* LuMnF5 (C2/c): DFT-HSE06 maximum absolute local magnetic moment on Mn (atomic-sphere integration) 4.17 μ_B
* K4U3MoO12 (I4/mmm): DFT-HSE06 maximum absolute local magnetic moment on Mo (atomic-sphere integration) 1.74 μ_B, maximum absolute local magnetic moment on U (atomic-sphere integration) 0.88 μ_B
* C<sub>22</sub>H<sub>24</sub>CuN<sub>4</sub>O<sub>4</sub> (P-1, No. 2): DFT-HSE06 maximum absolute local magnetic moment on Cu (atomic-sphere integration) 0.72 μ_B
* BaPdCl<sub>5</sub> (Immm, No. 71): DFT-HSE06 maximum absolute local magnetic moment on Pd (atomic-sphere integration) 0.30 μ_B
* Ba<sub>3</sub>CoSb<sub>2</sub>O<sub>9</sub> (P-3m1, No. 164): DFT-HSE06 maximum absolute local magnetic moment on Co (atomic-sphere integration) 2.65 μ_B; vs experimental value: Ba3CoSb2O9 (6-layer polytype, P63/mmc): ordered moment = 1.35 μB (for Co, 2.3 K, powder neutron diffraction)
* FeScF<sub>6</sub> (Fm-3m, No. 225): DFT-HSE06 maximum absolute local magnetic moment on Fe (atomic-sphere integration) 4.16 μ_B
* Bi<sub>2</sub>MoSbO<sub>8</sub> (Cmmm, No. 65): DFT-HSE06 maximum absolute local magnetic moment on Mo (atomic-sphere integration) 0.47 μ_B
* Fe<sub>3</sub>TiV<sub>2</sub>(PO<sub>4</sub>)<sub>6</sub> (P1, No. 1): DFT-HSE06 maximum absolute local magnetic moment on Fe (atomic-sphere integration) 4.02 μ_B, maximum absolute local magnetic moment on V (atomic-sphere integration) 2.25 μ_B
* PdSbO<sub>4</sub> (I4<sub>1</sub>md, No. 109): DFT-HSE06 maximum absolute local magnetic moment on Pd (atomic-sphere integration) 0.68 μ_B
* Rb<sub>2</sub>PbNiCl<sub>6</sub> (Fm-3m, No. 225): DFT-HSE06 maximum absolute local magnetic moment on Ni (atomic-sphere integration) 1.67 μ_B